DFT results

1. Ga₅AuTe₈ [P4̄2m, no. 111], Ga_Te× (next to 1 Au and 2 Ga), simulation box of 28 atoms: HSE06 calculated widest band gap in the vicinity of the Fermi level 0.697 eV, calculated gap between the highest occupied and lowest unoccupied levels 0.000 eV
2. AlGa₂BAs₄ [Cm, no. 8], Vac_As× (site 4 of 4), simulation box of 48 atoms: HSE06 calculated widest band gap in the vicinity of the Fermi level 0.438 eV, calculated gap between the highest occupied and lowest unoccupied levels 0.000 eV
3. MgHgS2 [P1], Ag substituting for Mg (site 1 of 2), 1 in 8: HSE06 (remark: doubtful: the cells may differ in a second way, such as a distortion that only some of them made, so their differences needn't come from the stated change) calculated widest band gap in the vicinity of the Fermi level 1.730 eV
4. monoclinic CaGe₂O₅, Ta_Ge (6-fold site), substituted fraction x = 1/8: r²SCAN+D3(BJ) calculated widest band gap in the vicinity of the Fermi level 3.476 eV, calculated gap between the highest occupied and lowest unoccupied levels 0.000 eV
5. CsLaIn2Br6 [R3], neutral La-on-In antisite (site 1 of 2), 40-atom cell: RS-DDH calculated widest band gap in the vicinity of the Fermi level 2.956 eV, calculated gap between the highest occupied and lowest unoccupied levels 1.424 eV
6. WGaInO₆ [P4̄2₁m, no. 113], Al_Ga, substituted fraction x = 1/4: r2SCAN calculated widest band gap in the vicinity of the Fermi level 1.954 eV, calculated gap between the highest occupied and lowest unoccupied levels 1.954 eV
7. Pb₈SSe₃Te₄ [R3̄m, no. 166], Bi_Te (site 1 of 2), substituted fraction x = 1/8: HSE06 calculated widest band gap in the vicinity of the Fermi level 0.712 eV, calculated gap between the highest occupied and lowest unoccupied levels 0.000 eV
8. In2Ga3AlAs6 [P2], neutral As vacancy (next to 2 Ga and 2 In), 24-atom cell: HSEsol calculated widest band gap in the vicinity of the Fermi level 0.820 eV, calculated gap between the highest occupied and lowest unoccupied levels 0.000 eV
9. NiBa₄SbO₈ [Cmmm, no. 65]: HSE06 (remark: doubtful) calculated widest band gap in the vicinity of the Fermi level 1.592 eV
10. Rh₂SrP₂ [P3₂21, no. 154], Ir_Rh (site 2 of 2), substituted fraction x = 1/12: HSE06 calculated widest band gap in the vicinity of the Fermi level 0.467 eV, calculated gap between the highest occupied and lowest unoccupied levels 0.467 eV
11. Pt₃Ti₃GeSi₂ [Imm2, no. 44], Vac_Ti× (site 2 of 2), simulation box of 36 atoms: r2SCAN calculated widest band gap in the vicinity of the Fermi level 0.377 eV, calculated gap between the highest occupied and lowest unoccupied levels 0.000 eV
12. Al₂Ga₂P₃As [C2, no. 5]: HSE06 calculated widest band gap in the vicinity of the Fermi level 2.063 eV, calculated gap between the highest occupied and lowest unoccupied levels 2.063 eV
13. rock-salt InN [Fm-3m]: r²SCAN+D3(BJ) calculated widest band gap in the vicinity of the Fermi level 0.504 eV, calculated gap between the highest occupied and lowest unoccupied levels 0.504 eV [expt.: InN (P63mc): band gap = 0.7 eV (photoluminescence)]
14. FeLa₂NaO₆ [R3̄, no. 148], Mn_Fe, substituted fraction x = 1/4: PBEsol calculated widest band gap in the vicinity of the Fermi level 0.535 eV, calculated gap between the highest occupied and lowest unoccupied levels 0.026 eV
15. ZrLaNO₂ [Pnma, no. 62], Vac_O×, simulation box of 40 atoms: r²SCAN+D3(BJ) calculated widest band gap in the vicinity of the Fermi level 1.295 eV, calculated gap between the highest occupied and lowest unoccupied levels 0.274 eV [expt.: undoped ZrLaNO2 (Pnma): band gap = 2.8 eV]
16. ZnCN₂ [C2, no. 5], Ge_N, substituted fraction x = 1/16: PBEsol calculated widest band gap in the vicinity of the Fermi level 1.585 eV, calculated gap between the highest occupied and lowest unoccupied levels 0.185 eV [expt.: undoped ZnCN2 (I-42d): band gap = 4.32 eV (indirect gap)]
17. Mo₂WSe₂Te₄ [P3m1, no. 156], P_Te (site 2 of 4), substituted fraction x = 1/28: HSE06 (remark: doubtful) calculated widest band gap in the vicinity of the Fermi level 0.499 eV
18. zinc-blende CdSe [F4̄3m, no. 216], Be_Cd, substituted fraction x = 1/16: ωB97X calculated widest band gap in the vicinity of the Fermi level 5.592 eV, calculated gap between the highest occupied and lowest unoccupied levels 5.592 eV [expt.: undoped CdSe (zincblende, F-43m): band gap = 1.7 eV (300 K)]
19. CuAgCs₂O₄ [Amm2, no. 38]: HSE06 calculated widest band gap in the vicinity of the Fermi level 2.816 eV, calculated gap between the highest occupied and lowest unoccupied levels 2.816 eV
20. double perovskite La₂MgGeO₆, C_Ge, substituted fraction x = 1/4: HSE06 calculated widest band gap in the vicinity of the Fermi level 5.522 eV, calculated gap between the highest occupied and lowest unoccupied levels 5.522 eV
21. Al₆NAsSb₄ [C2, no. 5], Bi_Sb (site 1 of 4), substituted fraction x = 1/16: HSE06 calculated widest band gap in the vicinity of the Fermi level 0.284 eV, calculated gap between the highest occupied and lowest unoccupied levels 0.284 eV
22. Ga₃BAs₄ [P1, no. 1], Te_B, substituted fraction x = 1/4: HISS calculated widest band gap in the vicinity of the Fermi level 0.768 eV, calculated gap between the highest occupied and lowest unoccupied levels 0.768 eV, total magnetic moment per cell 1 μ_B, max. atomic spin moment ms 0.266 μ_B
23. Y₂CS [R3̄m, no. 166]: PBEsol0 calculated widest band gap in the vicinity of the Fermi level 1.003 eV, calculated gap between the highest occupied and lowest unoccupied levels 1.003 eV
24. shcherbinaite (V₂O₅), Ge_V, substituted fraction x = 1/8: PBEsol (remark: doubtful) calculated widest band gap in the vicinity of the Fermi level 1.143 eV [expt.: undoped V2O5 (Pmmn): band gap = 2.34 eV]